Simulation summary

formula; space group; system; theory; remark; ω_max(Γ) [cm⁻¹]; lab value
barium strontium zinc sulfide (Ba₂SrZnS₄); No. 10; -; GGA-PBEsol; without LO-TO splitting; 271; -
3R-NbS₂; -; -; optB88-vdW; without LO-TO splitting; 376; highest zone-centre phonon = 450 cm⁻¹ (3-layer polytype, Raman spectroscopy)
Zr5Sn3Si; P63/mcm; -; r²SCAN; without LO-TO splitting; 367; -
intermetallic HfCuPd₃Zn; No. 160; -; HSE06; without LO-TO splitting; 347; -
9R-BaRuO3; R-3m; +3.6% shear strain between [1-100] and [11-20]; GGA-PBEsol; without LO-TO splitting; 700; unstrained BaRuO3 (9-layer polytype, R-3m): highest zone-centre phonon = 625 cm⁻¹ (single crystal, 300 K, Raman scattering)
intermetallic LaAgMgIn₄; No. 123; -; SOGGA; without LO-TO splitting; 208; -
CaMgSn2O6; Imm2; -; GGA-PBEsol; without LO-TO splitting; 717; -
zinc-blende GaAs; F-43m; -; HSE06+D3; without LO-TO splitting; 280; highest zone-centre phonon = 268.2 cm⁻¹ (far-infrared ellipsometry)
ordered Ba₀.₅Sr₀.₅Si₂; No. 62; -; r²SCAN; without LO-TO splitting; 507; -
HfNiCuIn; F-43m; -; PET-OMat-S (machine-learned potential); without LO-TO splitting; 175; -
intermetallic Zr₃ScAg₄; No. 107; -; MACE-MPA-0 (machine-learned potential); without LO-TO splitting; 214; -
intermetallic Ta₂V₃Co; No. 166; -; r²SCAN; without LO-TO splitting; 383; -